DFT results

| compound | space group | system | theory | remark | result | lab value |
|---|---|---|---|---|---|---|
| Cu$_{2}$CdGeSe$_{3}$S | #8 | - | r2SCAN | - | valence band edge slope dE_v/dT at 300 K with fixed lattice parameters -0.04 meV/K; shift of the valence band top due to zero-point vibrations in a fixed cell 8 meV; valence band edge shift at 300 K (fixed lattice) -7 meV | - |
| C$_{12}$H$_{14}$AgF$_{6}$N$_{6}$Sb | #15 | - | r²SCAN+rVV10 | - | occupation n_2p per C atom 2.6; DOS-weighted average of E − E$_{VBM}$ over occupied C 2p states -5.93 eV; occupation n_2p per N atom 3.3; DOS-weighted average of E − E$_{VBM}$ over occupied N 2p states -4.92 eV; occupation n_1s per H atom 0.7; DOS-weighted average of E − E$_{VBM}$ over occupied H 1s states -6.19 eV | - |
| Mn$_{5}$Sb(PO$_{4}$)$_{6}$ | #1 | - | r²SCAN+U | - | elastic stiffness C24 17.0 GPa; elastic stiffness C25 -9.3 GPa; elastic stiffness C26 15.2 GPa; elastic stiffness C34 14.9 GPa; elastic stiffness C35 -13.0 GPa; elastic stiffness C36 6.7 GPa | - |
| hexagonal lanthanum oxide | #164 | nearest-neighbor V$_{\mathrm{La}}$–N$_{\mathrm{O}}$ pair | HSE06 | the host may rearrange around N_O(+3); N_O(+3) may not be converged; the host may rearrange around v_La(-1) | binding energy of the complex (N$_{\mathrm{O}}^{3+}$ + V$_{\mathrm{La}}^{-}$ -> (N$_{\mathrm{O}}$–V$_{\mathrm{La}}$)$^{2+}$, energy cost of separating the pair) 4.56 eV | - |
| PtBiSe(001) | #198 | 9.7 Å film | r²SCAN+SOC | - | density of states within about 0.2 eV of the Fermi energy 0.401 states/eV per atom | - |
| TmPO4 | I41/amd | - | vdW-DF-cx | - | isotropic modulus of rigidity 72.1 GPa; isotropic Young's modulus 188 GPa; Poisson's ratio (polycrystalline average) 0.304; single-crystal elastic constant C11 304 GPa; single-crystal elastic constant C12 33.4 GPa; single-crystal elastic constant C13 102 GPa | Young's modulus = 162 GPa (polycrystal, 98% dense), Poisson's ratio = 0.303 (polycrystal, 98% dense) |
| La$_{4}$Bi$_{2}$SbSe | #10 | - | r²SCAN+rVV10 | - | avg. Bader vol. (La) 24.7 Å3; avg. Bader vol. (Bi) 45.7 Å3; avg. Bader vol. (Sb) 44.1 Å3; avg. Bader vol. (Se) 36.9 Å3 | - |
| Fr2NaAmCl6 | Fm-3m | - | r²SCAN+rVV10 shifted to the HSE06 gap | - | refractive index n (λ → ∞) 1.66; electronic dielectric constant 2.76; n at 589 nm 1.68; V-number 40; direct-transition absorption onset at α = 1 × 10⁴ cm⁻¹ 3.11 eV; calculated optical absorption onset relative to E$_{g}$ 0.10 eV | - |
| Mg$_{5}$MnSb$_{4}$ | #156 | at 300 K | r²SCAN+rVV10 | - | lattice thermal conductivity κ$_{L}$ 1.3 W/(m·K); isotopically pure lattice thermal conductivity 1.4 W/(m·K); lattice thermal conductivity including grain-boundary scattering (100 nm grains) 1.1 W/(m·K); phonon thermal diffusivity D$_{ph}$ 0.87 mm²/s; C$_{V}$ 1.55 MJ/(m³ K); mode-heat-capacity-weighted average anharmonic linewidth as a percentage of frequency 5.6 | - |
| Mg2SnGeP4 | I-4 | - | r2SCAN | - | elastic stiffness C16 0.5 GPa | - |
| rutile HfO2 | P42/mnm | - | r2SCAN | - | modulus of rigidity (G) 109 GPa; Young's modulus 281 GPa | HfO2 (P21/c): shear modulus = 109.2 GPa (powder, sonic resonance at room temperature); HfO2 (monoclinic, P21/c): Young's modulus = 240 GPa (298 K) |
| Y$_{5}$Ge$_{3}$ | #193 | Ni as a dilute alloying solute | r2SCAN | it replaces Ge; with a chemical potential of -2.47 eV for the replaced atom | heat of solution with respect to the pure elemental solute -0.11 eV | - |